Calculations on Ba2CaSiO5 (P-42m) with r2SCAN+D4 yield a highest zone-centre vibration of the computed cell of 885.9 cm⁻¹. Calculations on ThAgSn2 (P4/mmm) with r2SCAN yield a formation energy of -0.4 eV per atom. Calculations on KSr2SbBr8 (P2/m) with HSE06 yield a calculated least direct gap of 3.27 eV, a calculated band gap with spin-orbit coupling of 3.15 eV and a calculated least direct gap with spin-orbit coupling of 3.15 eV. Calculations on Cu6GeWS8 (P63mc) (at 600 K) with r2SCAN yield a frequency below which heat is carried in 100 nm grains (50%) of 40 cm-1 and a frequency below which heat is carried in 100 nm grains (90%) of 59 cm-1. With HSE06, we obtain for SrBiO3 (R3) an electronic permittivity of 4.28, a refractive index of 2.07, a birefringence of 0.241, a reflectance below the gap of 0.121 and an electronic polarisability of 10.2 Å³ per formula unit. Calculations on BaGeOF4 (Pbcm) with r2SCAN yield a gap slope with pressure of 66.8 meV/GPa, a calculated gap slope with log volume of -4.50 eV, a calculated least direct gap slope with log volume of -4.50 eV and a hydrostatic bulk modulus of 67.3 GPa. With HSE06, we obtain for interstitial tungsten diffusion in AlN (q=+2, unpaired electrons: 2) a migration barrier (within the (0 0 1) plane) of 2.04 eV. Calculations on LaCrAl11 (C2/m) with r2SCAN yield an electrons per atom (filled shells, La 5d) of 2.4, a band centre from the Fermi level (filled shells, La 5d) of -2.67 eV, an electrons per atom (filled shells, La 4f) of 0.2, a band centre from the Fermi level (filled shells, La 4f) of -1.33 eV, an electrons per atom (filled shells, Cr 3d) of 5.4 and a band centre from the Fermi level (filled shells, Cr 3d) of -1.99 eV. With r2SCAN+SOC, we obtain for Ti2MnRh3 (Cmmm) an orbital moments (spins along c, Ti) of -0.005 μB. With PBEsol, we obtain for ZnGeO3 (R-3) (on the lattice of ZnSnO3) (remark: doubtful) a mean electronic relative permittivity of 5.224 and a long-wavelength refractive index (mean over directions) of 2.286. Calculations on TiAgCuAl (F-43m) with r2SCAN yield a volume of 15 Å³ per atom. In experiments on CrP4 (C2/c), the bulk modulus is 132.3 GPa (powder, X-ray diffraction in a diamond anvil cell). With r2SCAN, we obtain for CrP4 (C2/m) a bulk modulus of 101 GPa. Calculations on zeolite ABW-type LiZnAsO4·H2O with r2SCAN yield a quadrupole coupling size (Zn) of 7.25 MHz, a highest NQR line (Zn) of 2.16 MHz, a field gradient Vzz (As) of -2.15 ×10²¹ V/m², a field gradient's asymmetry (As) of 0.55, a quadrupole coupling size (As) of 16.2 MHz and a highest NQR line (As) of 8.49 MHz. With MACE-MPA-0 (machine-learned potential), we obtain for LaN2 (Fm-3m) (remark: doubtful: the cell is unstable against strain in DFT) an elastic constant C11 of 102.7 GPa, an elastic constant C12 of 131.9 GPa and an elastic constant C44 of 52.84 GPa. With r2SCAN+U, we obtain for RbSrNpBr6 (P-31c) a site moments (Np) of 3.78 μB. Calculations on K2NaGaAs2 (Ibam) with HSE06 yield an electronic permittivity of 6.35, a refractive index of 2.52, a birefringence of 0.416, a reflectance below the gap of 0.186 and an electronic polarisability of 24.6 Å³ per formula unit.